Formula	Space group	Case	Functional	Result	observed
Li<sub>7</sub>Ba<sub>2</sub>Au	R3m, rhombohedral	element: Ba	a learned potential, harmonic, on a structure that the potential relaxed and DFT didn't	ω<sub>upper</sub>/ω<sub>lower</sub> of the lowest phonon gap (MLIP, 1 if none) 1; zero-point vibrational energy (ZPVE) from a machine-learning interatomic potential 33.5 meV per atom; MLIP vibrational entropy S<sub>vib</sub> at 298 K 367 J/(mol K); MLIP-predicted mean barium phonon frequency 53 cm^-1; one-dimensional root-mean-square displacement of barium at 298 K (MLIP) 0.207 Å	-
GdIrH6	F-43m	element: H	a learned potential, harmonic, on a structure that the potential relaxed and DFT didn't	ω<sub>upper</sub>/ω<sub>lower</sub> of the lowest phonon gap (MLIP, 1 if none) 2.19; zero-point vibrational energy (ZPVE) from a machine-learning interatomic potential 171.3 meV per atom; MLIP vibrational entropy S<sub>vib</sub> at 298 K 102.4 J/(mol K); MLIP-predicted mean hydrogen phonon frequency 1187 cm^-1; one-dimensional root-mean-square displacement of hydrogen at 298 K (MLIP) 0.167 Å	-
NO<sub>3</sub>Cl	P2<sub>1</sub>, monoclinic	-	PET-MAD, harmonic (on a structure that the potential relaxed and DFT didn't)	ω<sub>upper</sub>/ω<sub>lower</sub> of the lowest phonon gap (MLIP, 1 if none) 1.11; zero-point vibrational energy (ZPVE) from a machine-learning interatomic potential 86.7 meV per atom; MLIP vibrational entropy S<sub>vib</sub> at 298 K 144.0 J/(mol K); constant-volume heat capacity C<sub>V</sub> at 298 K (MLIP, harmonic approximation) 86.0 J/(mol K)	-
Sr<sub>2</sub>CdZrO<sub>5</sub>	Ima2, orthorhombic	-	PET-MAD, harmonic (on a structure that the potential relaxed and DFT didn't)	ω<sub>upper</sub>/ω<sub>lower</sub> of the lowest phonon gap (MLIP, 1 if none) 1; zero-point vibrational energy (ZPVE) from a machine-learning interatomic potential 50.8 meV per atom; MLIP vibrational entropy S<sub>vib</sub> at 298 K 234.0 J/(mol K); constant-volume heat capacity C<sub>V</sub> at 298 K (MLIP, harmonic approximation) 189.0 J/(mol K)	-
NaTi<sub>2</sub>O<sub>2</sub>	R-3m, rhombohedral	element: Ti	PET-MAD, harmonic (on a structure that the potential relaxed and DFT didn't)	ω<sub>upper</sub>/ω<sub>lower</sub> of the lowest phonon gap (MLIP, 1 if none) 1; zero-point vibrational energy (ZPVE) from a machine-learning interatomic potential 57.5 meV per atom; MLIP vibrational entropy S<sub>vib</sub> at 298 K 96.0 J/(mol K); constant-volume heat capacity C<sub>V</sub> at 298 K (MLIP, harmonic approximation) 102.5 J/(mol K); MLIP-predicted mean titanium phonon frequency 250 cm^-1; one-dimensional root-mean-square displacement of titanium at 298 K (MLIP) 0.064 Å	-
L12 TaCo3	Pm-3m	-	a learned potential, harmonic, on a structure that the potential relaxed and DFT didn't	ω<sub>upper</sub>/ω<sub>lower</sub> of the lowest phonon gap (MLIP, 1 if none) 1; zero-point vibrational energy (ZPVE) from a machine-learning interatomic potential 37.8 meV per atom; MLIP vibrational entropy S<sub>vib</sub> at 298 K 111.2 J/(mol K)	-
YCI	C2/m	-	PET-MAD, harmonic (on a structure that the potential relaxed and DFT didn't)	ω<sub>upper</sub>/ω<sub>lower</sub> of the lowest phonon gap (MLIP, 1 if none) 1.45; zero-point vibrational energy (ZPVE) from a machine-learning interatomic potential 48.7 meV per atom; MLIP vibrational entropy S<sub>vib</sub> at 298 K 97.2 J/(mol K); constant-volume heat capacity C<sub>V</sub> at 298 K (MLIP, harmonic approximation) 64.2 J/(mol K)	-
InAlSnCl6	Pna21	-	a learned potential, harmonic, on a structure that the potential relaxed and DFT didn't	ω<sub>upper</sub>/ω<sub>lower</sub> of the lowest phonon gap (MLIP, 1 if none) 1.08; zero-point vibrational energy (ZPVE) from a machine-learning interatomic potential 29.3 meV per atom; MLIP vibrational entropy S<sub>vib</sub> at 298 K 369.0 J/(mol K)	-
Nb<sub>6</sub>Sn<sub>2</sub>B	P-62m, hexagonal	element: Sn	a learned potential, harmonic, on a structure that the potential relaxed and DFT didn't	ω<sub>upper</sub>/ω<sub>lower</sub> of the lowest phonon gap (MLIP, 1 if none) 1.73; zero-point vibrational energy (ZPVE) from a machine-learning interatomic potential 39.3 meV per atom; MLIP vibrational entropy S<sub>vib</sub> at 298 K 260.1 J/(mol K); MLIP-predicted mean tin phonon frequency 151 cm^-1; one-dimensional root-mean-square displacement of tin at 298 K (MLIP) 0.066 Å	-
MgAl2S4	Pc	-	PET-MAD, harmonic, on a structure that the potential relaxed and DFT didn't	ω<sub>upper</sub>/ω<sub>lower</sub> of the lowest phonon gap (MLIP, 1 if none) 1.13; zero-point vibrational energy (ZPVE) from a machine-learning interatomic potential 51.1 meV per atom; MLIP vibrational entropy S<sub>vib</sub> at 298 K 167.3 J/(mol K)	-
Ru<sub>2</sub>Ge	Cmcm, orthorhombic	element: Ge	PET-OMAD, harmonic (on a structure that the potential relaxed and DFT didn't)	ω<sub>upper</sub>/ω<sub>lower</sub> of the lowest phonon gap (MLIP, 1 if none) 1; zero-point vibrational energy (ZPVE) from a machine-learning interatomic potential 30.1 meV per atom; MLIP vibrational entropy S<sub>vib</sub> at 298 K 101.4 J/(mol K); constant-volume heat capacity C<sub>V</sub> at 298 K (MLIP, harmonic approximation) 70.8 J/(mol K); MLIP-predicted mean germanium phonon frequency 172 cm^-1; one-dimensional root-mean-square displacement of germanium at 298 K (MLIP) 0.075 Å	-
LiYCSe	C2/m, monoclinic	-	a learned potential, harmonic, on a structure that the potential relaxed and DFT didn't	ω<sub>upper</sub>/ω<sub>lower</sub> of the lowest phonon gap (MLIP, 1 if none) 1.34; zero-point vibrational energy (ZPVE) from a machine-learning interatomic potential 56.5 meV per atom; MLIP vibrational entropy S<sub>vib</sub> at 298 K 99.2 J/(mol K)	-
GdScReH<sub>6</sub>	F-43m, cubic	element: H	a learned potential, harmonic, on a structure that the potential relaxed and DFT didn't	ω<sub>upper</sub>/ω<sub>lower</sub> of the lowest phonon gap (MLIP, 1 if none) 1.17; zero-point vibrational energy (ZPVE) from a machine-learning interatomic potential 137.4 meV per atom; MLIP vibrational entropy S<sub>vib</sub> at 298 K 136.8 J/(mol K); MLIP-predicted mean hydrogen phonon frequency 1037 cm^-1; one-dimensional root-mean-square displacement of hydrogen at 298 K (MLIP) 0.175 Å	-
Na<sub>5</sub>LiB<sub>2</sub>P<sub>4</sub>	P-1, triclinic	-	a learned potential, harmonic, on a structure that the potential relaxed and DFT didn't	ω<sub>upper</sub>/ω<sub>lower</sub> of the lowest phonon gap (MLIP, 1 if none) 1.08; zero-point vibrational energy (ZPVE) from a machine-learning interatomic potential 47.5 meV per atom; MLIP vibrational entropy S<sub>vib</sub> at 298 K 348 J/(mol K)	-
Ti<sub>2</sub>Ir<sub>2</sub>SnAs	P-4m2, tetragonal	element: Sn	a learned potential, harmonic, on a structure that the potential relaxed and DFT didn't	ω<sub>upper</sub>/ω<sub>lower</sub> of the lowest phonon gap (MLIP, 1 if none) 1; zero-point vibrational energy (ZPVE) from a machine-learning interatomic potential 32.4 meV per atom; MLIP vibrational entropy S<sub>vib</sub> at 298 K 193.8 J/(mol K); MLIP-predicted mean tin phonon frequency 159 cm^-1; one-dimensional root-mean-square displacement of tin at 298 K (MLIP) 0.070 Å	-
PbS	Pnma	-	a learned potential, harmonic, on a structure that the potential relaxed and DFT didn't	ω<sub>upper</sub>/ω<sub>lower</sub> of the lowest phonon gap (MLIP, 1 if none) 1.16; zero-point vibrational energy (ZPVE) from a machine-learning interatomic potential 24.3 meV per atom; MLIP vibrational entropy S<sub>vib</sub> at 298 K 85.2 J/(mol K)	PbS (Fm-3m): standard entropy 91.2 J/(mol K) (298.15 K, evaluated compilation)